DFT results

According to r2SCAN, NaBiO2 (C2/c) has a volume of 15 Å^3/atom. In experiments on it, the volume is 15.60 Å³/atom (diffraction).

According to r2SCAN, SrIr$_2$In$_9$ (P6/mmm) has a volume of 24 Å^3/atom.

According to r2SCAN, La$_3$Mg$_2$Ni$_4$ (C2/m) has a volume of 21 Å^3/atom.

At the r2SCAN+rVV10 level, HgGaAlSe$_4$ (I$\bar{4}$) shows a volume of 26 Å^3/atom.

According to r2SCAN, SrCa2Zn4 (Immm) has a volume of 26 Å^3/atom.

At the r2SCAN level, CaNbO$_4$ (P2$_1$/c) shows a volume of 13 Å^3/atom.

According to r2SCAN, Ca$_2$Ni$_3$RhSb$_4$ (P$\bar{4}$m2) has a volume of 20 Å^3/atom.

According to r2SCAN, Li$_4$CrFe$_3$O$_8$ (P2/m) has a volume of 9 Å^3/atom.